GdPd (Cmcm, Z = 4, diffraction) | measured | unit cell volume 179.3 Å³, or 22.41 Å³ per atom
Co (fcc, Fm-3m, 4 atoms per cell, bulk) | measured | unit cell volume 44.54 Å³, or 11.13 Å³ per atom
Zn2TeBr2O3 (Pccn, 64 atoms per cell, 293 K, diffraction) | measured | unit cell volume 1311 Å³, or 20.48 Å³ per atom
BaTe (NaCl type, Fm-3m, Z = 4) | measured | unit cell volume 340.9 Å³, or 42.62 Å³ per atom